Simulation summary

Within DFT-r2SCAN, orthorhombic Ca₂Ag₅Al₅ (Amm2, no. 38) is found to have an ε2^inter(0.5 eV) of 85, an ε2^inter(0.75 eV) of 44, an ε2^inter(1 eV) of 34, an ε2^inter(1.25 eV) of 28, an ε2^inter(1.5 eV) of 28 and an ε2^inter(2 eV) of 25.
Within DFT-HSE06, tetragonal Mn₈Ge (I4/mmm, no. 139) (under biaxial strain of -1.6% in the (001) plane) is found to have an average volume per atom of 10 Å^3/atom.
Within DFT-r2SCAN, tetragonal VSn₂ (I4/mcm, no. 140) is found to have a total magnetic moment per atom of 0.0 Bohr magnetons per atom.
cubic CsXeF₇ (P2₁3, no. 198) was studied in DFT-r2SCAN, where its frequency of the highest phonon mode equals 568 1/cm, its highest LO phonon frequency at Γ equals 568 1/cm, its DOS-weighted average phonon frequency ωav equals 239 1/cm, its Debye temperature from the mean phonon frequency equals 459 K, its maximum phonon gap equals 94 1/cm and its vibrational energy at 0 K equals 44.5 meV atom⁻¹.
triclinic C₁₂H₇BrN₂O₂S (P-1, no. 2) was studied in r2SCAN+rVV10, where its hole mass mh at 16 degrees from [11−1] equals 5.3 m_0 and its hole mass mh at 12 degrees from [101] equals 28 m_0.
Mn(H2PO4)2·2H2O (P21/c) was studied in r2SCAN+U+rVV10, where its average volume per atom equals 9 Å^3/atom.
Sr8Pd3Pt2 (Cmmm) was studied in DFT-r2SCAN, where its 4d orbital population per Pd atom (occupied states) equals 9.7, its centroid of the occupied Pd 4d PDOS (EF = 0) equals -2.70 eV, its 5d orbital population per Pt atom (occupied states) equals 9.6 and its centroid of the occupied Pt 5d PDOS (EF = 0) equals -2.83 eV.
orthorhombic Ba₂WO₅ (Pnma, no. 62) (temperature: 300 K) was studied in DFT-r2SCAN, where its median heat-carrier MFP equals 4.8 nm, its thermal-conductivity-weighted median phonon group velocity equals 2.1 km/s and its τ_median of heat-conducting phonons equals 3.0 ps.
Within DFT-r2SCAN, tetragonal Ca₄AlSn₃ (I4/mcm, no. 140) is found to have an electronic density of states at the Fermi level N(EF) of 0.12 per eV per atom.
Within DFT-r2SCAN, orthorhombic Ti₆AuZn₅ (Cmmm, no. 65) is found to have a highest spin moment in any atom-centred sphere of 0.75 Bohr magnetons.
La2YRh4Ge3 (P-4m2) was studied in DFT-r2SCAN, where its dNN(Rh–Ge) equals 2.48 Å, its dNN(Y–Rh) equals 2.75 Å and its dNN(La–Rh) equals 3.22 Å.
monoclinic K₂PdF₄ (C2/m, no. 12) (temperature: 300 K) was studied in DFT-r2SCAN, where its lattice thermal conductivity κL in the a direction equals 1.4 W/(m·K), its κ_lat (b axis) equals 2.1 W/(m·K) and its lattice thermal conductivity along the c axis equals 1.5 W/(m·K).
Within DFT-r2SCAN, Ir2ZnIn (Fm-3m) is found to have an average volume per atom of 15 Å^3/atom.
rhombohedral ordered ZnTe₀.₅Se₀.₅ (R3m, no. 160) was studied in r2SCAN+rVV10 shifted to the HSE06 gap, where its calculated E_onset − Eg equals 0.36 eV, its absorption threshold for vertical transitions at α = 10 μm⁻¹ equals 3.47 eV, its α_dir(589 nm) equals 1.9 per μm and its maximum theoretical PV efficiency for a 0.5-micrometer-thick absorber (direct absorption only) equals 23.0 %.
Within DFT-r2SCAN, Sc4AlSnN (Cmcm) is found to have a 5p orbital population per Sn atom (occupied states) of 3.4, a centroid of the occupied Sn 5p PDOS (EF = 0) of -2.24 eV, a 2p orbital population per N atom (occupied states) of 4.2 and a centroid of the occupied N 2p PDOS (EF = 0) of -4.45 eV.
K₂Pt(110) (Fm-3m) on CdZnTe₂(100) (P-4m2) [zincblende (110)] was studied in r2SCAN+rVV10 with HSE06 band edges, where its valence band discontinuity ΔEv (positive if higher in K₂Pt) equals -0.329 eV and its conduction band discontinuity ΔEc (positive if higher in K₂Pt) equals -0.0330 eV.
tetragonal Au₂MoO₆ (P4₂/mnm, no. 136) was studied in DFT-r2SCAN, where its density equals 8.42 g cm⁻³, its energy above the convex hull of competing phases equals 308 meV atom⁻¹ and its crystal binding energy relative to isolated atoms equals 3.94 eV atom⁻¹.
Within SevenNet-0+D3(BJ) (machine-learned potential), orthorhombic CsAg₂Br₃ (Immm, no. 71) (remark: without LO-TO splitting) is found to have a highest optical phonon frequency at Γ of 144 1/cm.
Sr2Au3Sn (Imm2) was studied in DFT-r2SCAN, where its calculated electronic band gap equals 0.0 eV.
tetragonal CsAmCl₃ (P4/mbm, no. 127) was studied in r2SCAN+rVV10, where its hole eff. mass (ab plane) equals 2.7 m_0 and its c-axis hole mass mh,c equals 4.6 m_0.
hexagonal MoP (P-6m2, no. 187) (under biaxial strain of -2% in the (11-20) plane) was studied in DFT-HSE06, where its calculated electronic band gap equals 0.0 eV. Measurements on unstrained MoP (P-6m2) find a band gap of 0 eV (a metal, no gap).
Within DFT-r2SCAN, tetragonal La₅CoSn (P4/mmm, no. 123) is found to have a DOS(EF) (with SOC) of 0.89 per eV per atom.
Sn on Ga's site in AgGaSiSe4 (I-4) was studied in r2SCAN+rVV10 with HSE06 band edges, where its number of unpaired spins in charge state +1 equals 0.00, its number of unpaired spins in charge state 0 equals 1 and its number of unpaired spins in charge state -1 equals 0.00.
hexagonal LaIrZn (P-62m, no. 189) was studied in DFT (LDA), where its calculated electronic band gap equals 0.0 eV.
triclinic C₁₅H₁₂BrFN₂O₄ (P1, no. 1) was studied in r2SCAN+rVV10, where its elastic tensor component C24 equals 0.9 GPa, its elastic tensor component C25 equals -0.1 GPa, its elastic tensor component C26 equals -0.6 GPa, its elastic tensor component C34 equals 0.2 GPa, its elastic tensor component C35 equals 4.1 GPa and its elastic tensor component C36 equals 2.6 GPa.
tetragonal In₄AlPSb₄ (I-4m2, no. 119) was studied in TASK, where its hole eff. mass (directional harmonic avg.) equals 0.120 m_0.
tetragonal BaAgTeBr (P4/nmm, no. 129) was studied in r2SCAN+rVV10 shifted to the HSE06 gap, where its calculated E_onset − Eg equals 1.02 eV, its absorption threshold for vertical transitions at α = 10 μm⁻¹ equals 3.04 eV, its α_dir(589 nm) equals 0.15 per μm and its maximum theoretical PV efficiency for a 0.5-micrometer-thick absorber (direct absorption only) equals 7.9 %.
Within r2SCAN+rVV10, ScVO₄(100) (I4₁/amd) with a ZnSnAs₂(101) (I-42d) overlayer is found to have an ideal work of separation (W_sep) of 0.44 J/m^2, a shortest distance across the interface of 2.09 Å and a dipole-induced potential shift at the interface of 0.02 eV.
Within DFT-HSE06, monoclinic Cs₃CuMn₂Cl₉ (C2/m, no. 12) is found to have a calculated smallest direct gap of 1.55 eV.
Within DFT-r2SCAN, a (111) slab of orthorhombic Ta₂BC (Cmcm, no. 63) is found to have a WF of 4.0 eV.
Within DFT-r2SCAN, orthorhombic Sr₃Pd₄Al₄ (Immm, no. 71) is found to have a shear modulus G of 31.3 GPa, a Young modulus of 82.3 GPa, a ν of 0.32, a density of 5.72 g cm⁻³, an incompressibility K of 74.2 GPa and an A^U of 1.0.
BaMnS3 (Pnma) was studied in DFT-r2SCAN, where its average volume per atom equals 23 Å^3/atom.